r2SCANh predicts that monoclinic C6H14N4O6 (No. 14) ((100)-plane biaxial strain: +4.5%, cell clamped out of plane) has a calculated minimum direct energy gap of 4.511 eV.

evGW0@r2SCAN predicts that triclinic tantalum niobium oxide Ta3NbO10 (No. 1) has a calculated minimum direct energy gap of 4.878 eV.

HLE16 predicts that Sr3Sc4O9 (R3) has a calculated minimum direct energy gap of 4.082 eV.

GGA-PBEsol predicts that orthorhombic gallium aluminum nitride GaAl3N4 (No. 38) has a calculated minimum direct energy gap of 3.176 eV. In experiments on Al0.75Ga0.25N (alloy, wurtzite, P63mc), the band gap is 5.25 eV (film, 300 K, deep-UV photoluminescence).

GW (G0W0 from PBE) gives monoclinic TiSi2O6 (No. 5) a calculated minimum direct energy gap of 7.351 eV.

HSE06 hybrid DFT gives trigonal Zn2CdSe2Te (No. 156) a calculated minimum direct energy gap of 1.448 eV and a hole effective mass m_h* harmonically averaged over directions of 0.271 mₑ.

r2SCAN meta-GGA gives cubic sodium silver hafnium telluride NaAg3HfTe4 (No. 215) (under uniaxial strain of +2.4% in the [001] direction, other dimensions fixed) a calculated minimum direct energy gap of 2.428 eV.

RS-DDH predicts that 3R-moly disulfide (No. 160) ([1-100]–[0001] shear strain: +1.2%) has a calculated minimum direct energy gap of 2.218 eV.